Computed values

Crystal & Space group & Theory & B$_{0}$ [GPa] & experimental value \\
\hline
Cs3Rb6Tl3Re12Te29Se & R3 & r2SCAN+rVV10 & 18 & - \\
CuPd5Te8 & F-43m & r2SCAN+rVV10 & 81 & - \\
La3Mg3Ir2Au & P-62m & r²SCAN & 77 & - \\
Co1 Ge4 La2 Ni1 & Amm2 & r²SCAN & 97 & - \\
Fe6 Nb1 P4 & P$\bar{6}$m2 & r²SCAN & 163 & - \\
MgHg2ZnSe4 & I-42m & r²SCAN & 53 & - \\
Ru2 Si2 Th1 & I4/mmm & r²SCAN & 175 & - \\
Ba2CuSb & Fm-3m & r2SCAN+rVV10 & 33 & - \\
Mn(C3H6O)2(SCN)2 & P-1 & r2SCAN+rVV10 & 13 & - \\
C1 Pt1 V3 & Pm$\bar{3}$m & r²SCAN & 225 & - \\
karrooite (magnesium dititanate) & - & RPBE & 149 & bulk modulus 167 GPa (single crystal, high-pressure single-crystal X-ray diffraction to 8 GPa) \\
Ba2 H5 Ir1 & I4mm & GGA-PBEsol & 39 & - \\
As2 Be1 Ca1 Mn1 & P3m1 & r²SCAN & 64 & - \\
As1 Br2 I3 Sn4 & C2/m & PET-OMat-S (machine-learned potential) & 14 & - \\
Ag3 Cs1 Er2 Te5 & Cmcm & r2SCAN+rVV10 & 40 & - \\
Bi2 Cl1 O4 Y1 & P4/mmm & r²SCAN & 77 & - \\
rutile-type vanadium difluoride & - & r2SCAN+U & 106 & - \\
monoclinic magnesium wolframate & - & GGA-PBEsol & 143 & bulk modulus 160 GPa (wolframite, powder, high-pressure x-ray diffraction) \\
AuTl2 & I4/mcm & r²SCAN & 46 & - \\
Ag1 Al1 Cd2 Te4 & I$\bar{4}$2m & r2SCAN+rVV10 & 46 & - \\
Sc2CuZn2 & C2/m & r²SCAN & 87 & - \\
HfScZn2 & Fm-3m & vdW-DF3-opt1 & 106 & - \\
h-ZrRuAs & - & r²SCAN & 201 & - \\
Ni1 Si3 Sm1 & Cmmm & r²SCAN & 125 & - \\